## delafossite AgGaO₂ in No. 166
PET-OMAD, Reuss's bound at 300 K, on a structure that the potential relaxed and DFT didn't results
bulk modulus K: 137 GPa
expt.: bulk modulus = 172 GPa (delafossite, powder, high-pressure X-ray diffraction)

## MnAl2Te4 in I-4
r2SCAN+rVV10 results
Mn-site μ_spin magnitude (incl. SOC): 4.38 μ_B

## trigonal Cu₂FeAlO₄ in No. 164, at 600 kelvin
r2SCAN+U results
force from third-order IFCs as % of that from second-order IFCs at classical thermal displacements: 22
percentage of the inverse lifetime of heat-carrying phonons due to four-phonon collisions: 19
wave-like tunneling share of κ_L in percent: 4

## orthorhombic LaCo₆Ga₆ in No. 71
DFT (r2SCAN) results
Fermi-level DOS projected onto La 5d orbitals (per eV per La atom): 0.40
Fermi-level DOS projected onto La 4f orbitals (per eV per La atom): 0.065
Fermi-level DOS projected onto Co 3d orbitals (per eV per Co atom): 0.55
Fermi-level DOS projected onto Ga 4s orbitals (per eV per Ga atom): 0.023
Fermi-level DOS projected onto Ga 4p orbitals (per eV per Ga atom): 0.22